Simulation summary

In the lab, IrSb3 (Im-3) shows a volume of 24.73 Å³/atom (diffraction). Calculations on IrSb3 (Im-3) with BLYP yield a V/N of 27.5 Å³ per atom. Calculations on Mg3Er (Fm-3m) with PBEsol yield a V/N of 24.3 Å³ per atom. With r²SCAN+rVV10, we obtain for LiBe2GaSe4 (I-42m) a V/N of 19.6 Å³ per atom. Calculations on Ti2IrAl3 (Cmmm) with MACE-MPA-0 (machine-learned potential) yield a V/N of 15.3 Å³ per atom.